DFT results

a-La15.9Ga13.7Nb7.4O63 by r2SCAN+rVV10 (remark: a learned potential made the glass) => vibrational entropy S_vib at room temperature 2.69 k_B per atom, E_ZPE 62.5 meV per atom
CuAlGeSe4 (I-4) by r²SCAN => isochoric molar heat capacity at 50 K 56.7 J/(mol K), isochoric molar heat capacity at 100 K 108.5 J/(mol K), isochoric molar heat capacity at 200 K 149.8 J/(mol K), isochoric molar heat capacity at 298 K 162.4 J/(mol K), isochoric molar heat capacity at 600 K 171.5 J/(mol K), isochoric molar heat capacity at 1000 K 173.6 J/(mol K)
VSiC2 (R3m) by PBEsol+DMFT => electronic specific heat coefficient 6.216 mJ/(mol K²)
Cu6Zn8Ge (R-3) by r²SCAN => E_above_hull 79 meV per atom, cohesive energy (E_coh) 2.63 eV atom⁻¹, DOS(EF) 0.26 per eV per atom, band value of the electronic specific heat coefficient 9.2 mJ/(mol K²), mass per unit volume 7.62 g/cm3
LaMnOSe2 (C2/m) by r²SCAN => vibrational contribution to the entropy at 50 K 17.5 J/(mol K), vibrational contribution to the entropy at 100 K 57.0 J/(mol K), vibrational contribution to the entropy at 200 K 121.5 J/(mol K), vibrational contribution to the entropy at 298 K 166.0 J/(mol K), vibrational contribution to the entropy at 600 K 249.5 J/(mol K), vibrational contribution to the entropy at 1000 K 312.5 J/(mol K)
ScPdNiGa (F-43m) by r²SCAN => lowest optical-branch frequency at the BZ center (negative for an imaginary mode) 106.8 1/cm, mean coefficient of linear thermal expansion at room temperature 15.26 10⁻⁶/K, Grüneisen parameter at room temperature 2.436, Cp at room temperature 99.60 J/(mol K), entropy at 298.15 K 147.04 J/(mol K)
Y2CoRh (P4/mmm) by r²SCAN => E_above_hull 37 meV per atom, cohesive energy (E_coh) 5.10 eV atom⁻¹, DOS(EF) 0.17 per eV per atom, band value of the electronic specific heat coefficient 1.60 mJ/(mol K²), mass per unit volume 7.14 g/cm3
La2IrRh2Hg (C2/m) by PBEsol+DMFT (remark: doubtful: the result may have an error that comes from the set-up or the analysis) => electronic specific heat coefficient 11.976 mJ/(mol K²)
BaPdPt2 (R-3m) by r²SCAN => E_above_hull 0.0 meV per atom, cohesive energy (E_coh) 5.06 eV atom⁻¹, DOS(EF) 0.64 per eV per atom, band value of the electronic specific heat coefficient 6.04 mJ/(mol K²), mass per unit volume 12.99 g/cm3, SOC-corrected formation energy -0.659 eV atom⁻¹
Pt6CuZn5 (Immm) by r²SCAN => E_above_hull 0.0 meV per atom, cohesive energy (E_coh) 4.35 eV atom⁻¹, DOS(EF) 0.23 per eV per atom, band value of the electronic specific heat coefficient 6.6 mJ/(mol K²), mass per unit volume 15.41 g/cm3, SOC-corrected formation energy -0.536 eV atom⁻¹
WTi2O6 (10-10) (P-31m), 4.3 Å film by PBEsol+DMFT => electronic specific heat coefficient 39.906 mJ/(mol K²)
Mg2InBi (P21/m) by r2SCAN+rVV10 => E_above_hull 92 meV per atom, cohesive energy (E_coh) 2.35 eV atom⁻¹, DOS(EF) 0.28 per eV per atom, band value of the electronic specific heat coefficient 2.60 mJ/(mol K²), mass per unit volume 6.12 g/cm3, SOC-corrected formation energy -0.131 eV atom⁻¹
amorphous In53Sn34Ga13 oxide by r2SCAN+rVV10 (remark: a learned potential made the glass) => vibrational entropy S_vib at room temperature 2.55 k_B per atom, E_ZPE 64.7 meV per atom
YFe2B6 (Immm) by r²SCAN => E_above_hull 34 meV per atom, cohesive energy (E_coh) 6.07 eV atom⁻¹, DOS(EF) 0.23 per eV per atom, band value of the electronic specific heat coefficient 4.86 mJ/(mol K²), mass per unit volume 5.50 g/cm3
TiV2Sn (P42/mmc) by r²SCAN => E_above_hull 118 meV per atom, cohesive energy (E_coh) 4.52 eV atom⁻¹, DOS(EF) 0.66 per eV per atom, band value of the electronic specific heat coefficient 6.20 mJ/(mol K²), mass per unit volume 6.65 g/cm3, SOC-corrected formation energy -0.202 eV atom⁻¹
Cu2ZnSnTeSe3 (Cm) by r2SCAN+rVV10 => E_above_hull 30 meV per atom, cohesive energy (E_coh) 3.40 eV atom⁻¹, DOS(EF) 0.011 per eV per atom, band value of the electronic specific heat coefficient 0.24 mJ/(mol K²), mass per unit volume 5.83 g/cm3, SOC-corrected formation energy -0.391 eV atom⁻¹
MoNiRh (Imm2) by r²SCAN => E_above_hull 19 meV per atom, cohesive energy (E_coh) 5.37 eV atom⁻¹, DOS(EF) 0.71 per eV per atom, band value of the electronic specific heat coefficient 5.04 mJ/(mol K²), mass per unit volume 10.8 g/cm3
ScPdSi (P63/mmc) by PBEsol+DMFT => electronic specific heat coefficient 2.889 mJ/(mol K²) [experimental value: ScPdSi (Pnma): Sommerfeld coefficient = 4.89 mJ/(mol K²) (from 1.9 to 6 K, from the heat capacity, on a polycrystal)]
Y5MgAu6 (Immm) by r²SCAN => E_above_hull 45 meV per atom, cohesive energy (E_coh) 4.44 eV atom⁻¹, DOS(EF) 0.55 per eV per atom, band value of the electronic specific heat coefficient 15.6 mJ/(mol K²), mass per unit volume 10.23 g/cm3, SOC-corrected formation energy -0.890 eV atom⁻¹
IrAl2 (Pnma) by r²SCAN => E_above_hull 38 meV per atom, cohesive energy (E_coh) 5.61 eV atom⁻¹, DOS(EF) 0.22 per eV per atom, band value of the electronic specific heat coefficient 1.56 mJ/(mol K²), mass per unit volume 9.24 g/cm3, SOC-corrected formation energy -0.828 eV atom⁻¹
MnNi6Al5 (Cmmm) by r²SCAN => E_above_hull 10 meV per atom, cohesive energy (E_coh) 4.70 eV atom⁻¹, DOS(EF) 0.43 per eV per atom, band value of the electronic specific heat coefficient 12.2 mJ/(mol K²), mass per unit volume 6.34 g/cm3
Ba3SnP3 (Pnma) by r2SCAN+rVV10 => E_above_hull 38 meV per atom, cohesive energy (E_coh) 4.05 eV atom⁻¹, DOS(EF) 0.07 per eV per atom, band value of the electronic specific heat coefficient 1.19 mJ/(mol K²), mass per unit volume 4.71 g/cm3, SOC-corrected formation energy -1.078 eV atom⁻¹
Y4Ga2O (I4/mmm) by r²SCAN => E_above_hull 69 meV per atom, cohesive energy (E_coh) 4.89 eV atom⁻¹, DOS(EF) 0.25 per eV per atom, band value of the electronic specific heat coefficient 4.20 mJ/(mol K²), mass per unit volume 5.26 g/cm3
Hf3Ni4Ge4 (Immm) by r²SCAN => E_above_hull 17 meV per atom, cohesive energy (E_coh) 5.52 eV atom⁻¹, DOS(EF) 0.30 per eV per atom, band value of the electronic specific heat coefficient 7.9 mJ/(mol K²), mass per unit volume 10.91 g/cm3, SOC-corrected formation energy -0.686 eV atom⁻¹
Ag2AlBSe4 (I-4) by r²SCAN => vibrational contribution to the entropy at 50 K 50.4 J/(mol K), vibrational contribution to the entropy at 100 K 115.2 J/(mol K), vibrational contribution to the entropy at 200 K 213.6 J/(mol K), vibrational contribution to the entropy at 298 K 281.6 J/(mol K), vibrational contribution to the entropy at 600 K 412.8 J/(mol K), vibrational contribution to the entropy at 1000 K 512.8 J/(mol K)
Sr2Al7 (P-3m1) by r²SCAN => E_above_hull 74 meV per atom, cohesive energy (E_coh) 3.39 eV atom⁻¹, DOS(EF) 0.42 per eV per atom, band value of the electronic specific heat coefficient 9.00 mJ/(mol K²), mass per unit volume 3.07 g/cm3
NdMg2Pd9 (P4/mmm) by r²SCAN => E_above_hull 25 meV per atom, DOS(EF) 0.87 per eV per atom, band value of the electronic specific heat coefficient 24.5 mJ/(mol K²), mass per unit volume 9.82 g/cm3
Rh2NbGe (I4/mmm) by r²SCAN => E_above_hull 67 meV per atom, cohesive energy (E_coh) 5.85 eV atom⁻¹, DOS(EF) 0.51 per eV per atom, band value of the electronic specific heat coefficient 4.84 mJ/(mol K²), mass per unit volume 10.46 g/cm3
a-Si:H (95 at.% Si and 5 at.% H, ρ = 2.381 g/cm³) by r2SCAN+rVV10 (remark: a learned potential made the glass) => vibrational entropy S_vib at room temperature 2.39 k_B per atom, E_ZPE 66.6 meV per atom
NaRuOBr4 (C2/m) by r2SCAN+rVV10 => E_above_hull 66 meV per atom, cohesive energy (E_coh) 3.22 eV atom⁻¹, DOS(EF) 0.54 per eV per atom, band value of the electronic specific heat coefficient 8.89 mJ/(mol K²), mass per unit volume 4.63 g/cm3
La6AgSn (I4/mmm) by r²SCAN => E_above_hull 60 meV per atom, cohesive energy (E_coh) 4.00 eV atom⁻¹, DOS(EF) 0.76 per eV per atom, band value of the electronic specific heat coefficient 14.32 mJ/(mol K²), mass per unit volume 6.75 g/cm3, SOC-corrected formation energy -0.285 eV atom⁻¹
MnCo2Ga4 (P4/mmm) by r²SCAN => E_above_hull 31 meV per atom, cohesive energy (E_coh) 3.62 eV atom⁻¹, DOS(EF) 0.34 per eV per atom, band value of the electronic specific heat coefficient 5.60 mJ/(mol K²), mass per unit volume 7.85 g/cm3